Crystal  Space group  System  Theory  Remark  Result  lab value
NiCrSbO6  P42nm  -  r2SCAN  -  calculated density 6.00 g cm⁻³; energy relative to competing phases 100 meV atom⁻¹; E_coh per atom 4.66 eV/atom; total density of states (TDOS) at E_F 0.17 per eV per atom  -
AuRbPo  P6₃/mmc  -  r2SCAN  -  magnetization M 0.00 μ_B/atom  -
marcasite FeTe₂  Pnnm  -  PBEsol  -  G_VRH 80.90 GPa; Hill-averaged Young's modulus 195.6 GPa; Hill-averaged Poisson ratio 0.209; polycrystalline longitudinal sound velocity 5.133 km s⁻¹; polycrystalline transverse sound velocity 3.113 km s⁻¹; Debye temperature derived from elastic moduli 373.5 K  -
TeOBrCl₃  P1  -  optB86b-vdW  -  calculated density 3.38 g cm⁻³; energy relative to competing phases 98 meV atom⁻¹  -
CrLaSe₃  Cmcm  -  r2SCAN  -  calculated density 6.15 g cm⁻³; E_coh per atom 4.57 eV/atom  -
Cd₂CaF₆  Immm  -  r2SCAN  -  formation enthalpy -3.08 eV/atom  -
matlockite-type BaFCl  -  at 3 GPa  HSE06@PBE  -  theoretical band gap 6.72 eV  -
Zn₂GeSiSb₄  I4̄  -  r²SCAN, of the electrons alone, at long wavelengths  -  optical anisotropy Δn 0.061; real part of the refractive index 4.000  -
Bi₅Cs₇Sb₆  R3̄m  -  r²SCAN+rVV10  -  calculated density 6.28 g cm⁻³; E_coh per atom 2.35 eV/atom; total density of states (TDOS) at E_F 0.558 per eV per atom  -
Bi₄AuRh  P4/mmm  -  r2SCAN  -  magnetization M 0.00 μ_B/atom  -
CuNaSe  P4/nmm  -  r²SCAN+rVV10  -  calculated density 4.99 g cm⁻³; energy relative to competing phases 37 meV atom⁻¹; E_coh per atom 3.37 eV/atom  -
Sn₂PdYb  Cmcm  -  r2SCAN  -  mean atomic volume 22.6 Å³ per atom  volume 22.63 Å³/atom (diffraction)
rock-salt SrS  Fm3̄m  at 3 GPa  PBEsol  -  mean atomic volume 25.4 Å³ per atom  SrS (Fm-3m) at ambient pressure: volume 27.26 Å³/atom (diffraction)
Os₄RuFe  P6̄m2  -  r2SCAN  -  current spin polarization (I_maj − I_min)/(I_maj + I_min) 0.0 %; lowest plasma frequency ω_p along any direction 4.10 eV; largest principal value of the plasma frequency tensor 5.87 eV; bulk resistivity times mean free path, ρ_0λ 9.4 10⁻¹⁶ Ω m²; ρλ along the best axis 7.9 10⁻¹⁶ Ω m²; resistivity × electron MFP, worst axis 15.0 10⁻¹⁶ Ω m²  -
Cr₄O₁₁As₂  P1̄  -  r²SCAN+U  -  magnetization M 0.00 μ_B/atom  -
HgCu₂I₄  I4̄2m  gap: HSE06, wavelength: 1550, thickness: 500  r²SCAN+rVV10 with independent particles and HSE06's gap, at 1550 nm  -  real part of the refractive index at 1550 nm (provided the direct gap exceeds the photon energy) 2.47; Δn at 1550 nm (for hν < direct E_g) 0.012  -
TiWHf₂O₈  Cmmm  neutral O vacancy defect (Vac_O) (next to 2 Hf and 1 Ti), pure-element reservoirs, 24-atom supercell  LDA  -  formation enthalpy 7.24 eV  -
MnTiO3  R3c  -  HSE06  -  theoretical band gap 3.15 eV  -
rock-salt NbC  Fm-3m  +1.5% uniaxial strain along [001], other dimensions held  LDA  -  basal-plane resistivity scaling figure of merit (ρ_0λ) 7.055 10⁻¹⁶ Ω m²; ρλ product along [001] 7.139 10⁻¹⁶ Ω m²; strain-induced change in total energy 5.184 meV atom⁻¹; uniaxial stress (+ tensile, − compressive) 10.27 GPa  -
Al₃Ta₂Ti₃  P6₃/mcm  -  r2SCAN  -  formation enthalpy -0.24 eV/atom  -
SbAsO₄  P2₁/m  -  HSE06+D3  -  theoretical smallest direct gap 4.98 eV; calculated density 4.96 g cm⁻³; energy relative to competing phases 16 meV atom⁻¹  -
OsNaO₃  Pm3̄m  -  r2SCAN  -  magnetization M 0.00 μ_B/atom  -
AlGaNP  R3m  -  PET-OMAD-S (machine-learned potential)  -  formation enthalpy -0.42 eV/atom  -
NiFe₂TiSi₃  C2/m  non-spin-polarized  r2SCAN  -  calculated density 5.89 g cm⁻³; E_coh per atom 4.92 eV/atom; total density of states (TDOS) at E_F 0.449 per eV per atom  -
K2CdSn4  Imm2  -  r2SCAN  -  high-frequency dielectric constant 10.76  -
Rb₂C₆H  R3̄m  wavelength: 1064, thickness: 10  PBE  -  smallest eigenvalue of the plasma frequency tensor 1.02 eV; width of the transparency window above the lowest plasmon 0.92 eV; R(1064 nm) 65 %; plasmonic quality factor −ε_1/ε_2 at 1064 nm 4.35; lightness L* 59; a* value 32  -
Hg4SeTe3  P-4m2  -  PBEsol0  doubtful: the run may have ended in a false, metastable or unconverged electronic or spin state  theoretical band gap 0.00 eV  -
UCa₃O₆  P2₁/c  -  r2SCAN  -  B_0 113 GPa  -
Pb₄AuCs₃  Pmmn  -  r2SCAN  -  mean atomic volume 45.7 Å³ per atom  -
ZnNaAs  P4/nmm  -  PBEsol  without LO-TO splitting  highest-frequency Γ mode without LO–TO splitting 227 cm^-1  -
LaP  P6₃/mmc  -  PBEsol  -  lowest zone-center optical phonon frequency (negative if imaginary) 44.00 cm^-1  -
MgB₂C₂  Cmce  -  a calculation of effective masses (r²SCAN on HSE06's structure, without spin-orbit coupling)  -  average effective mass of holes 0.64 mₑ; conduction-band density of states effective mass 1.25 mₑ; minimum directional electron effective mass 0.30 mₑ; heaviest principal electron mass 1.26 mₑ; CB to CB+1 separation ΔE at the CBM k-point 0.01 eV; m*_DOS,h 1.52 mₑ  -